{"compound": "SrMnAl₉", "space_group": "P6₃/mmc", "method": "r²SCAN", "volume [Å³ per atom]": 18.2}
{"compound": "RbSnIO₆", "space_group": "P6₃22", "method": "r²SCAN", "volume [Å³ per atom]": 17.1}
{"compound": "Y₂Ni₃Ga", "space_group": "P6₃/mmc", "method": "r²SCAN", "volume [Å³ per atom]": 16.0}
{"compound": "Sr₂B", "space_group": "I4/mmm", "method": "r²SCAN", "volume [Å³ per atom]": 38.4}
{"compound": "C₂₆H₄₀P₂", "space_group": "P-1", "method": "r2SCAN+rVV10", "volume [Å³ per atom]": 8.6}
{"compound": "NbSi", "space_group": "P2₁3", "method": "r²SCAN", "volume [Å³ per atom]": 16.0}
{"compound": "CuAl2-type FeGe₂", "method": "LDA", "volume [Å³ per atom]": 13.4}
{"compound": "RbK₂Cu₂Cl₇", "space_group": "I4/mmm", "method": "r2SCAN+rVV10", "volume [Å³ per atom]": 23.9}
{"compound": "Ba₂CuF₆", "space_group": "C2/m", "method": "r²SCAN", "volume [Å³ per atom]": 14.5, "measured": "Ba2CuF6 (Cmce): volume = 15.09 Å³/atom (diffraction)"}
{"compound": "Ag2MoO5", "space_group": "I41/a", "method": "r2SCAN+U", "volume [Å³ per atom]": 14.1}
{"compound": "ilmenite-type ZnSiO3", "space_group": "R-3", "system": "+1% biaxial strain in the (10-10) plane", "method": "r²SCAN", "volume [Å³ per atom]": 9.1, "measured": "unstrained ZnSiO3 (C2/c): volume = 11.05 Å³/atom (diffraction)"}
{"compound": "Li2MgTiSe4", "space_group": "I-4", "method": "GGA-PBEsol", "volume [Å³ per atom]": 24.4}
{"compound": "ZnInTe", "space_group": "Amm2", "method": "r2SCAN+rVV10", "volume [Å³ per atom]": 27.4}
{"compound": "C12H10Cl2ZnN2O4", "space_group": "P-1", "method": "rVV10", "volume [Å³ per atom]": 10.4}
{"compound": "Mg₂LaZn₂", "space_group": "I4/mmm", "system": "-3% equibiaxial strain in (110)", "method": "HISS+SOC", "volume [Å³ per atom]": 22.5}
{"compound": "YPt₂Zn", "space_group": "Pnma", "method": "r²SCAN", "volume [Å³ per atom]": 18.0}
{"compound": "MoWPt4Si6", "space_group": "Pm", "system": "-3% biaxial strain in the (001) plane", "method": "r²SCAN", "volume [Å³ per atom]": 14.2}
{"compound": "Sc₃SiN", "space_group": "P4/mbm", "method": "r²SCAN", "volume [Å³ per atom]": 16.3}
{"compound": "Nb₂TaVGe₂", "space_group": "Immm", "method": "optB88-vdW", "volume [Å³ per atom]": 16.6}
{"compound": "Ca₃Cu₂Ge₂", "space_group": "Pbcm", "method": "r²SCAN", "volume [Å³ per atom]": 21.3}
{"compound": "ε-Cu3Sn", "space_group": "Pmmn", "system": "+1.6% biaxial strain in the (001) plane", "method": "r2SCAN+SOC", "volume [Å³ per atom]": 14.2, "measured": "unstrained Cu3Sn (Pmmn): volume = 14.05 Å³/atom (diffraction)"}
{"compound": "MnS₂", "space_group": "Pnnm", "method": "r²SCAN", "volume [Å³ per atom]": 17.4, "measured": "MnS2 (Pa-3): volume = 18.76 Å³/atom (diffraction)"}
{"compound": "CaBeAsH", "space_group": "P3m1", "method": "GGA-PBEsol", "volume [Å³ per atom]": 14.1}
{"compound": "YAg4Zn", "space_group": "C2/m", "method": "r²SCAN", "volume [Å³ per atom]": 19.1}